## K3AsO4 (Cccm, 128 atoms per cell, diffraction)
Lab-measured results
cell volume V: 2039 Å³

## Tc2Al (MoSi2 type, I4/mmm, Z = 2)
Lab-measured results
cell volume V: 84.36 Å³